First-principles data

compound & symmetry & case & theory & remark & result & measured \\
\hline
KFe$_3$S$_6$ & I4/mcm, no. 140 & - & r2SCAN & - & theoretical band-gap energy 0.00 eV & - \\
LiY$_2$Zn$_2$ & P4/mbm, no. 127 & - & r2SCAN, from the optical spectrum & - & Drude plasma energy ħω_p 3.33 eV & - \\
VMoS$_2$Br$_2$ & Imm2, no. 44 & - & r2SCAN+D4 & - & formation energy per atom -1.06 eV per atom & - \\
C15 LuNi$_2$ & - & - & PET-OMAD-S (machine-learned potential) & - & isotropic aggregate V$_P$ 4.285 km s⁻¹; transverse sound velocity v$_t$ of the polycrystalline aggregate 2.239 km s⁻¹; Debye temperature (elastic) 308.1 K & LuNi2 (F-43m): Debye temperature = 278 K (polycrystal, calorimetric, Cp/T against T² below 4 K) \\
NaBa$_2$IrO$_6$ & Fm$\bar{3}$m, no. 225 & - & r2SCAN & - & density 6.86 g/cm^3; energy relative to the most stable decomposition products -62 meV/atom; E$_{coh}$ per atom 4.91 eV per atom; N(E$_F$) 0.58 per eV per atom & - \\
PdGa & P2$_1$3, no. 198 & - & PBEsol & - & DOS within ~0.2 eV of E$_F$ 0.269 states/eV per atom; G$_H$ 57.55 GPa; E$_{Hill}$ 153.9 GPa; C$_{11}$ 238.3 GPa; C$_{12}$ 116.8 GPa; C$_{44}$ 55.53 GPa & - \\
Rb$_4$Ga$_4$Sn$_{19}$ & P$\bar{4}$3n, no. 218 & - & HSE06 & - & theoretical band-gap energy 1.03 eV & - \\
ThCr2Si2-type LuIr$_2$Si$_2$ & - & - & r2SCAN+rVV10 & - & atomic volume 15.9 Å^3/atom & - \\
HgZnO$_2$ & Cmmm, no. 65 & - & PBE & - & a-axis length 8.051 Å; unit-cell parameter b 9.286 Å; c-axis length 3.393 Å; density 7.803 g/cm^3; avg. NN distance r$_{NN}$ 2.062 Å; min. Zn–1NN distance 1.983 Å & - \\
NbTi$_3$N$_4$ & Cmmm, no. 65 & - & r2SCAN & - & Debye temperature (elastic) 857.7 K & - \\
Sc2NCl & R-3m & - & r2SCAN & - & atomic volume 15.0 Å^3/atom & - \\
MgPd & P4/mmm, no. 123 & - & r2SCAN & - & density 6.92 g/cm^3; N(E$_F$) 0.34 per eV per atom & - \\
Tl$_2$Fe$_2$O$_5$ & P4/mmm, no. 123 & - & r2SCAN+U & - & magnetic moment 0.00 μB per atom & - \\
β-cristobalite SiO2 & I-42d & -3% biaxial strain in the (110) plane & PBEsol & - & atomic volume 14.3 Å^3/atom & unstrained SiO2 (P3221): volume = 12.56 Å³/atom (298 K, diffraction) \\
alpha-CdSO₄ & - & Li_Cd, 1 in every 4 substituted & PBE & doubtful & total spin moment per cell 0.002 μB; largest local magnetic moment (spin contribution) 0.000 μB & - \\
TiNbN$_2$ & P$\bar{6}$m2, no. 187 & - & PBEsol & without LO-TO splitting & highest Γ-point phonon frequency 634 cm⁻¹ & - \\
Pb2SeBr2 & Pnma & - & r2SCAN+rVV10 & - & magnetic moment 0.00 μB per atom & - \\
HfSiO4 & I41/amd & (110) surface, 4.7 Å film & r2SCAN+D3(BJ)-ATM & - & theoretical band-gap energy 4.57 eV & bulk HfSiO4 (amorphous): band gap = 6.0 eV \\
K$_3$GaF$_6$ & Fm$\bar{3}$m, no. 225 & - & r2SCAN & - & atomic volume 16.4 Å^3/atom & volume = 16.26 Å³/atom (diffraction) \\
CuAsSe$_3$ & P$\bar{3}$1m, no. 162 & - & r2SCAN & - & density 5.25 g/cm^3; E$_{coh}$ per atom 2.88 eV per atom; N(E$_F$) 0.582 per eV per atom & - \\
LiCuGa2Te4 & I-4 & - & HSE06 & - & formation energy per atom -0.58 eV per atom & - \\
NaVBr$_3$ & Cmcm, no. 63 & - & r2SCAN+rVV10 & - & magnetic moment 0.00 μB per atom & - \\
KHg2 & P6222 & no spin & r2SCAN & - & formation energy per atom -0.21 eV per atom & KHg2 (orthorhombic, Imma): formation enthalpy = -18.5 kcal/mol, or -0.267 eV/atom (298 K) \\
AgAl$_3$ & I4/mmm, no. 139 & - & PBEsol & - & atomic volume 16.4 Å^3/atom & - \\